CaCd2P2 (space group P-3m1) by DFT-HSE06 -> calculated minimum direct band gap 1.809 eV; vs observed: band gap 1.58 eV (powder, photoluminescence)
TiRu2Ga (space group P4/mmm) by DFT-PBE -> formation energy -0.6 eV/atom
CuBrCl (space group P21) by r2SCAN+rVV10 -> maximum on-site magnetic moment 0.53 μ_B, magnetic polarization J 0.00 T, energy of the lowest non-ferromagnetic order relative to the ferromagnetic state -4 meV per magnetic atom
SnAs (space group Pm-3m) by DFT-r2SCAN -> formation energy 0.3 eV/atom
CuPtF6 (space group P-1) by DFT-r2SCAN (remark: the magnetic order is undecided) -> magnetic moment 0.1 μB per atom
rock-salt TaC, (001)-plane biaxial strain: +1.6%, cell clamped out of plane by DFT-r2SCAN -> lowest zone-center optical phonon frequency (negative if imaginary) 486.4 cm^-1
NbV3O8 (space group C222) by SevenNet-l3i5 (machine-learned potential) (remark: without LO-TO splitting) -> highest Γ-point phonon frequency 729 cm^-1
Mg3PoS2 (space group Cmc21) by DFT-r2SCAN -> density 3.60 g/cm^3, decomposition energy (negative if stable) 46 meV/atom, crystal binding energy relative to isolated atoms 3.53 eV/atom
Ag2PdBr3Cl3 (space group P31m) by DFT-r2SCAN -> volume 24 Å3/atom
L21 ScNi2Al by DFT-r2SCAN -> magnetic moment 0.0 μB per atom
CuSbCl (space group P-3m1) by r2SCAN+rVV10 -> bulk modulus B0 41 GPa
Ce2Co15Ga2 (space group R-3m) by DFT-r2SCAN -> calculated energy gap 0.0 eV
Sm3Ga5SiO14 (space group P3), element: Sm by r2SCAN, harmonic -> r2SCAN-calculated lowest optical vibrational frequency at Γ (minus sign for imaginary modes) 83 cm^-1, r2SCAN maximum zone-center phonon frequency without the nonanalytic correction 963 cm^-1, r2SCAN minimum phonon frequency ω_min over cell-doubling modes (< 0 if imaginary) 29 cm^-1, softest unstable phonon frequency calculated with the r2SCAN functional (negative, or 0 if there is none) 0 cm^-1, highest phonon frequency calculated with r2SCAN 996 cm^-1, mean vibrational frequency from the r²SCAN functional 376 cm^-1
TiWN (space group P4/nmm) by LAK (remark: doubtful: it includes the strain energy of another functional's geometry) -> formation energy -0.2 eV/atom
AlB2-type ScB2, P = 1.5 GPa by DFT-PBEsol -> lowest zone-center optical phonon frequency (negative if imaginary) 430.8 cm^-1, basal-plane ρe-ph at 300 K 7.274 μΩ·cm, ρc (phonon-limited, 300 K) 8.526 μΩ·cm, λ 0.301, average distance an electron travels between collisions at 300 K 14.09 nm; vs observed: ScB2 (P6/mmm) at ambient pressure: resistivity 55 μΩ cm, resistivity 15 μΩ cm (295 K)
Na2CdSe2 (space group P3m1) by r2SCAN+rVV10 -> magnetic moment 0.0 μB per atom
K9V2P4F5 (space group Cm) by DFT-r2SCAN (remark: the magnetic order is undecided) -> maximum on-site magnetic moment 1.13 μ_B, magnetic polarization J 0.05 T, absolute spin polarisation at the Fermi level 100 %, energy of the lowest non-ferromagnetic order relative to the ferromagnetic state 0.0 meV per magnetic atom
Ca2AlTaO6 (space group R-3) by DFT-r2SCAN -> volume 11 Å3/atom
KTiIO6 (space group P312) by r2SCAN+rVV10 -> magnetic moment 0.0 μB per atom
K2CaNiF6 (space group P4/mmm) by DFT-r2SCAN -> highest spin magnetic moment among all atomic sites 1.750 μ_B
LiFeF6 (space group R-3) by PBE+U -> maximum on-site magnetic moment 2.40 μ_B, magnetic polarization J 0.00 T, energy of the lowest non-ferromagnetic order relative to the ferromagnetic state -1 meV per magnetic atom
HgScF3 (space group Pm-3m) by DFT-HSE06 -> calculated direct gap Eg^dir 2.87 eV
NaAuIn2 (space group Cmcm) by r2SCAN+rVV10 -> calculated energy gap 0.0 eV
Sb2TeSe2 (space group P-3m1) by r2SCAN+rVV10 -> magnetic moment 0.0 μB per atom
AuCu2In (space group P-3m1) by DFT-PBEsol -> lowest zone-center optical phonon frequency (negative if imaginary) 64.42 cm^-1
FrHg2 (space group Imma) by DFT-r2SCAN -> formation energy -0.3 eV/atom
PbClF (space group P31m) by DFT-HSE06 -> calculated direct gap Eg^dir 4.46 eV; vs observed: PbClF (P4/nmm): optical gap 4.59 eV (single crystal, transmission edge)
BeF2 (space group P1) by r2SCAN+rVV10 -> formation energy -3.5 eV/atom; vs observed: BeF2 (amorphous): formation enthalpy -244.3 kcal/mol (298 K, glassy)
MgSb2O6 (space group P42/mnm) by r2SCAN+rVV10 -> volume 11 Å3/atom; vs observed: volume 10.97 Å³/atom (diffraction)
SrPd3Zn2 (space group P6/mmm) by DFT-r2SCAN -> electrical resistivity at 300 K 7 μΩ·cm
Mn7Fe2Sb8 (space group P3m1) by DFT-r2SCAN -> density 7.00 g/cm^3, decomposition energy (negative if stable) 73 meV/atom, crystal binding energy relative to isolated atoms 3.20 eV/atom, D(EF) 0.48 per eV per atom
CaCo2Sb2 (space group P4/nmm) by DFT-PBE -> maximum on-site magnetic moment 0.76 μ_B, magnetic polarization J 0.00 T, absolute spin polarisation at the Fermi level 0.0 %, energy of the lowest non-ferromagnetic order relative to the ferromagnetic state -1 meV per magnetic atom